BaGeSe3 (space group Cmce) / r²SCAN+rVV10 / root mean square displacement (RMSD) of Ba along the crystallographic a axis at 298 K: 0.154 angstrom / square root of the b-axis mean-square displacement of Ba at 298 K: 0.116 angstrom / Ba c-axis RMS displacement at 298 K: 0.126 angstrom / root mean square displacement (RMSD) of Ge along the crystallographic a axis at 298 K: 0.089 angstrom / square root of the b-axis mean-square displacement of Ge at 298 K: 0.118 angstrom / Ge c-axis RMS displacement at 298 K: 0.119 angstrom
Na2Ba3Cr4F20 (space group P2_1/c) / r²SCAN+U / electron density-of-states effective mass: 16 mₑ / effective DOS Nc (T = 300 K): 1.6e+21 cm^-3 / separation between the lowest conduction band and the next one of the same spin: 0.00 eV / opposite-spin CB edge relative to the overall CB minimum: 0.95 eV / hole density-of-states effective mass: 17 mₑ / valence-band effective DOS at 300 K: 1.7e+21 cm^-3
CrFe4Rh (space group F-43m), +2.25% (001) biaxial strain / PBEsol (remark: doubtful) / energy difference ΔE with respect to the unstrained lattice: 12.11 meV atom⁻¹ / mean in-plane stress σ∥ (positive = tensile): 7.223 GPa
MgNi2F6 (space group P-31m), 600 K / r²SCAN+U / lattice thermal conductivity along the a axis within a single 100 nm grain: 4.7 W/mK / lattice thermal conductivity along the b axis within a single 100 nm grain: 4.7 W/mK / intragranular κ_lat along the c axis (grain size 100 nm): 3.8 W/mK
SrPdAs (space group I41md) / r²SCAN / rigidity modulus: 32.7 GPa / Young's modulus E: 85.4 GPa / Poisson ratio: 0.31 / density: 6.36 g/cc / bulk modulus B: 72.6 GPa / A^U: 0.09
NbSn2 (space group Fddd), pressure: 4 GPa / PBEsol / atomic volume: 21 Å³ per atom; vs observed: NbSn2 (Fddd) at ambient pressure: volume 22.12 Å³/atom (diffraction)
NASICON-type RbSn2(PO4)3, H interstitial defect / DD-RSH-CAM / (-1/+1) defect level above the top of the valence band: 6.33 eV / (-1/+1) defect level below the bottom of the conduction band: 1.99 eV
P21 HfZrO4(001) [ferroelectric hafnia (100)] on P-3m1 SrZn2As2(0001) / r²SCAN+rVV10 / ideal work of separation (W_sep): 0.55 J m-2 / smallest cross-interface atomic separation: 2.09 angstrom / dipole potential step across the interface: -0.66 eV
holmium tritelluride (HoTe3) (space group Cmcm) / r²SCAN / phonon energy at which the cumulative resistivity at 77 K reaches 50% of its total: 9.5 meV
Ag3NbTe2S2 (space group Cmm2) / r²SCAN+rVV10 / hull distance: 137 meV atom⁻¹ / E_coh: 3.82 eV atom⁻¹ / density: 5.26 g/cc / formation energy with SOC: -0.388 eV atom⁻¹
Mo2InGaO8 (space group Imm2) / LDA (remark: doubtful: it includes the strain energy of another functional's geometry) / E_form: -2.1 eV atom⁻¹
L21 Co2FeAl / r²SCAN / magnetisation μ0M: 1.29 T / DOS spin polarization at EF: 64 %; vs observed: saturation magnetisation 1.23 T (bulk)
Nb2NiAl3 (space group P63/mmc) / OFR2 / density of states within about 0.4 eV of the Fermi energy: 0.487 states/eV per atom
Mg3CuAl3Ge2 (space group P-62m) / AM05 / density of states within about 0.2 eV of the Fermi energy: 0.310 states/eV per atom
SnHfO3 (space group P2_1/m) / mBEEF / calculated direct band gap: 2.391 eV
zircon-type ytterbium orthovanadate / r²SCAN / local magnetic moment on Yb: 0.96 μB